Formula  Symmetry  Case  Theory  Result  observed
w-AlN  -  -  DFT (PBEsol)  B_0 202 GPa  bulk modulus = 211 GPa
Dy4MgBi5  R-3m, rhombohedral  -  DFT (r2SCAN)  calculated density 9.18 g/cm3; density of states at the Fermi level 0.261 per eV per atom  -
Pt3B  Imma  -  DFT (r2SCAN)  formation enthalpy -0.2 eV/atom  -
MgMo2B2  P4/mbm  -  DFT (PBEsol)  magnetic moment 0.0 Bohr magnetons per atom  -
tetragonal TlSe  -  temperature: 300, carriers: electrons, doping: 19  DFT (r2SCAN)  high-frequency dielectric constant used as input to AMSET 10.7  -
Pb3CdS4  R-3m  -  DFT (PBEsol)  volume 24 A^3/atom  -
LiPtSi  P4/nmm, tetragonal  -  DFT (PBE)  calculated density 7.36 g/cm3; energy relative to competing phases 119 meV per atom; cohesive energy 4.46 eV/atom; density of states at the Fermi level 0.33 per eV per atom  -
VBeAl2  I4/mmm, tetragonal  -  DFT (r2SCAN)  calculated density 3.58 g/cm3; cohesive energy 4.06 eV/atom; density of states at the Fermi level 0.38 per eV per atom  -
IrSbS  Pca2_1, orthorhombic  -  r2SCAN+rVV10  calculated density 10.36 g/cm3; energy relative to competing phases -117 meV per atom; cohesive energy 5.09 eV/atom  IrSbS (tolovkite, P213): density = 10.5 g/cm³ (calculated from X-ray cell)
BiHgO2Cl  P4/nmm  -  optB86b-vdW  calculated density 8.91 g/cm3; energy relative to competing phases 143 meV per atom  -
Rb2Pt3Se4  P6/mmm, hexagonal  -  HSEsol  volume 53 A^3/atom  -
beta-InCl  -  -  DFT (PBE)  calculated minimum direct energy gap 1.66 eV  -
V3GeH2  Ama2, orthorhombic  -  DFT (r2SCAN)  volume 10 A^3/atom  -
ZnSiN2  P3m1  +1% biaxial strain in the (10-10) plane  DFT (PBE)  electron band mass 0.20 mₑ  -
CsIClF  R3m  -  DFT (r2SCAN)  calculated density 3.96 g/cm3; energy relative to competing phases 45 meV per atom; cohesive energy 2.65 eV/atom  -
ZnI2  P42/nmc  sheet, 3 layers  r2SCAN+D3(BJ)  cleaving energy 0.2 J/m^2  -
Rb2CaSnPo4  Cmc2_1, orthorhombic  -  r2SCAN+rVV10  magnetic moment 0.0 Bohr magnetons per atom  -
BeHgZnTe3  P3m1, trigonal  -  DFT (PBE)  volume 29 A^3/atom  -
ordered Cs0.5K0.5AsF6  P-1, triclinic  -  DFT (PBEsol)  calculated electronic band gap 5.4 eV  -
BaPd2Cd4  P4_2/mnm, tetragonal  -  DFT (r2SCAN)  calculated electronic band gap 0.0 eV  -
Cs2PdCl4  P4/mmm, tetragonal  -  r2SCAN+rVV10  calculated density 3.39 g/cm3; cohesive energy 3.30 eV/atom  density = 3.39 g/cm³ (tetragonal)
AlB2-type TiB2  P6/mmm  +2.4% uniaxial strain along [1-100], other dimensions held  DFT (r2SCAN)  electronic density of states near the Fermi level (within about 0.2 eV) 0.124 states/eV per atom; unscreened plasma energy averaged over polarisation directions 3.541 eV; ⟨ρλ⟩ (orientational average) 24.39 10⁻¹⁶ Ω m²; ΔE vs. the undeformed cell 9.916 meV per atom; tension-positive uniaxial stress 15.19 GPa  -
KC2N3  P-62m, hexagonal  -  DFT (r2SCAN)  calculated density 2.17 g/cm3; energy relative to competing phases 17 meV per atom; cohesive energy 5.31 eV/atom  -
ScZr2Ga2  P4/mbm, tetragonal  -  DFT (r2SCAN)  calculated density 6.08 g/cm3; energy relative to competing phases 9 meV per atom; cohesive energy 4.84 eV/atom; density of states at the Fermi level 0.80 per eV per atom  -